Simulation summary

At the r2SCAN meta-GGA level, Nb$_2$Te$_2$S (#11) shows a volume of 23.1 Å³ per atom. According to r²SCAN+rVV10 with HSE06 band edges, Se$_{\mathrm{As}}$ in Ba$_2$AsSe$_3$Br (#62) (remark: further charges may be stable) has an emission width at 300 K (electron capture at charge 0) of 0.32 eV. According to r2SCAN meta-GGA, thortveitite-type scandium digermanate (110) (#12) (5.1 Å thick film) has a surface electron affinity of 3.00 eV. At the r²SCAN+U level, 6H hexagonal perovskite Ba$_3$Cr$_2$MoO$_9$ shows a hole mass (in the ab plane) of 5.9 m_e. According to DSH, TeSe$_3$O$_8$ (#40) (-2% uniaxial deformation along [010]) has a calculated smallest direct gap of 6.031 eV. According to HSE06 hybrid DFT, silver aluminum disulfide (#38) has a calculated smallest direct gap of 1.086 eV. When AgAlS2 (I-42d) is measured, the band gap is 3.13 eV (single crystal, room-temperature gap). According to EAM (force field), Fe$_5$Co$_4$Pt (#123) (remark: doubtful: it relaxed to a cell whose proportions differ from the given one's by over 8%) has a shear modulus (Hill average) of 73.66 GPa, a Young's modulus (Hill average) of 197.2 GPa, an elastic constant C11 of 250.1 GPa, an elastic constant C12 of 188.0 GPa, an elastic constant C13 of 180.9 GPa and an elastic constant C33 of 236.8 GPa. At the r²SCAN+U+rVV10 level, FeIrBr6 (P-31c) shows a rms displacement along one axis at 298 K (Fe) of 0.119 Å, a rms displacement along one axis at 298 K (Ir) of 0.101 Å and a rms displacement along one axis at 298 K (Br) of 0.123 Å. According to r2SCAN meta-GGA, Hf$_3$Ni$_2$Ru (#123) has a states at the Fermi level per eV per atom of its element (Hf 5d) of 0.63, a states at the Fermi level per eV per atom of its element (Ni 3d) of 0.50 and a states at the Fermi level per eV per atom of its element (Ru 4d) of 0.29. According to GGA-PBEsol, NaIrF$_6$ (#148) (remark: doubtful: two programs disagree under PBEsol) has a volume of 16.3 Å³ per atom. At the r²SCAN+SOC level, PMW (#62) shows a valence spin splitting of 0.00 meV, a valence spin splitting coefficient α of 0.00 eV Å, a conduction spin splitting of 0.00 meV and a conduction spin splitting coefficient α of 0.00 eV Å. At the r2SCAN meta-GGA level, GaAl$_3$As$_4$ (#215) shows a bulk modulus of 75 GPa. According to r²SCAN+SOC, Na5B2P3O13 (P21) has a r2SCAN gap with the coupling of 6.01 eV. According to HSE06 hybrid DFT, strontium tetrafluoroborate (#164) has a calculated layer band gap of 9.71 eV. According to r²SCAN+rVV10 shifted to the HSE06 gap, Pb$_2$HgO$_2$IBr (#8) has a refractive index at 589 nm (nearly perpendicular to the ab plane) of 2.44, a refractive index at 589 nm (along b) of 2.52 and a refractive index at 589 nm (at 8° from a) of 2.63. According to r²SCAN+rVV10, the AgNH$_3$Br homobilayer (remark: this method failed a lab check: normal stiffness) has a normal stiffness of 49.9 GPa/nm. At the HSE06+BSE level, BaSc2Al2O7 (P63/m) (at 4.5 GPa) shows a binding energy of the lowest direct exciton of 1.382 eV, an energy of the lowest bright exciton of 5.530 eV and a refractive index at 589 nm with excitons of 1.854. According to r²SCAN+rVV10, TaMoSe4 (P-6m2) has a sizes of spin moments (with spin-orbit coupling, Ta) of 0.30 μB and a net spin moment (with spin-orbit coupling) of 0.62 μB per formula unit. According to r2SCAN meta-GGA, BaIr$_2$In$_5$ (#71) has an elastic constant (C44) of 27.2 GPa, an elastic constant (C55) of 28.7 GPa and an elastic constant (C66) of 44.5 GPa. According to r2SCAN meta-GGA, La$_4$In$_2$C (#141) has an absorption of a small sphere in water (400 to 700 nm) of 18 μm²/μm³ and an absorption of a small sphere in water (700 to 1350 nm) of 4.2 μm²/μm³. At the r2SCAN meta-GGA level, Ca4Rh7Sb6 (Im-3m) shows a plasma frequency of 2.29 eV, a rms Fermi velocity of 3.26 ×10⁵ m/s and a resistivity times mean free path of 32.1 ×10⁻¹⁶ Ω m². According to r2SCAN meta-GGA, Pt5TlSi (P4/mmm) has a rms displacement at 298 K (Pt, c) of 0.077 Å, a rms displacement at 298 K (Pt, perpendicular to c) of 0.083 Å, a rms displacement at 298 K (Tl, c) of 0.085 Å, a rms displacement at 298 K (Tl, perpendicular to c) of 0.087 Å, a rms displacement at 298 K (Si, c) of 0.077 Å and a rms displacement at 298 K (Si, perpendicular to c) of 0.074 Å. At the r²SCAN+U shifted to the HSE06 gap level, strontium iron molybdate (#14) shows a refractive index at long wavelengths of 2.73, an electronic permittivity of 7.48, a refractive index at 589 nm of 1.79, a birefringence at long wavelengths of 0.380, a birefringence at 589 nm of 0.625 and an onset of direct absorption at 1 per μm of 1.11 eV. According to r²SCAN+U, MgFe2O2(BO3) (Pbam) has a quadrupole coupling size (B) of 2.66 MHz and a highest NQR line (B) of 1.33 MHz. At the r²SCAN with HSE06 band edges level, Mg$_{\mathrm{Y}}$ in scheelite yttrium orthoniobate (growth conditions most conducive to defect formation) shows a formation energy with Fermi level in mid gap of 0.74 eV. At the r2SCAN meta-GGA level, Ni2Bi3Te (C2/m) shows a states at the Fermi level of 0.38 per eV per atom. At the r²SCAN+rVV10 level, K2AsS3 (C2/m) shows a nearest neighbours (As–S) of 2.15 Å and a nearest neighbours (K–S) of 3.16 Å. According to GGA-PBEsol, KMgAsCl$_6$ (#149) (keeping the KMgSbCl$_6$ lattice) has a lowest optical phonon at the zone centre (negative if imaginary) of 53.99 cm⁻¹, a mean electronic relative permittivity of 3.109, a long-wavelength refractive index (mean over directions) of 1.763 and a birefringence (extraordinary less ordinary index) of -0.174. According to r2SCAN meta-GGA, YGaO$_3$ (#15) (remark: without LO-TO splitting) has a top optical phonon of 737 cm⁻¹. According to r²SCAN with HSE06 band edges, V$_{\mathrm{Ba}}$ in BaPt$_2$S$_3$ (#92) (growth conditions most conducive to defect formation) (remark: further charges may be stable) has a formation energy with Fermi level in mid gap of 0.62 eV. According to r2SCAN meta-GGA, Sc6GeC2S3 (C2/m) has an interband ε2 (0.5 eV) of 7.4, an interband ε2 (0.75 eV) of 7.2, an interband ε2 (1 eV) of 8.7, an interband ε2 (1.25 eV) of 10, an interband ε2 (1.5 eV) of 10 and an interband ε2 (2 eV) of 10. According to r²SCAN with HSE06 band edges, O on As's site in Cd2Si2AsP3 (C2) (in the growth that favours it most) (remark: further charges may be stable) has a formation energy with Fermi level at valence band top (charge +1) of 1.18 eV, a formation energy with Fermi level at valence band top (charge 0) of 2.78 eV and a formation energy with Fermi level at valence band top (charge -1) of 4.29 eV.